First-principles data

1. lanthanum iron cobalt silicide La₄FeCo₃Si₄ in P-42m, (001)-oriented surface: RPBE N adsorption energy (RPBE) -0.77 eV
2. (111) low-temperature Ag₇PS₆ argyrodite surface, S (out of Ag₃S) termination above 3 Ag and Ag, from the bulk band edges: r2SCAN surface ionization energy 5.55 eV
3. TiZrSe₃Te in P3m1, neutral V_Te defect, 54-atom cell, from the pure elements: HSE06+D3(BJ) (remark: doubtful: it includes the strain energy of another functional's geometry) formation energy 2.64 eV
4. Ge₇SSe₅Te in R3m: HSE06 (remark: doubtful: it includes the strain energy of another functional's geometry) E_f -0.14 eV/atom
5. MgO in Fm-3m, Co on Mg's site: r²SCAN with HSE06 band edges zero-phonon line energy E_ZPL for capture of a hole by the defect with charge -1 4.91 eV, dFC (hole capture, initial charge state -1) 1.27 eV, mean phonon energy Eph for capture of a hole by the -1 charge state 73 meV, lower bound to the Huang-Rhys S factor for hole capture at a centre in charge state -1 17.3, classical barrier for nonradiative hole capture in charge state -1 2.61 eV, peak photon energy emitted if hole capture by the -1 charge state is radiative 3.64 eV
6. gamagarite (Ba₂FeV₂O₉H): r²SCAN+U atomic volume 13.7 Å³ per atom; vs observed: volume 13.64 Å³/atom (293 K, diffraction)
7. Na3Cr2TiS6 in C2/m: r2SCAN net magnetization 0.00 Bohr magnetons per atom
8. amorphous Si₀.₄N₀.₄O₀.₂, Liᵢ defect, mean over sites: HSE06 (remark: this method missed its lab check in oxides; a learned potential made the glass; only 1 of 6 sites gave a value) vertical transition level (0 → +1) relative to the valence band maximum 1.23 eV, vertical charge transition level below the CBM, charge 0 to +1 3.01 eV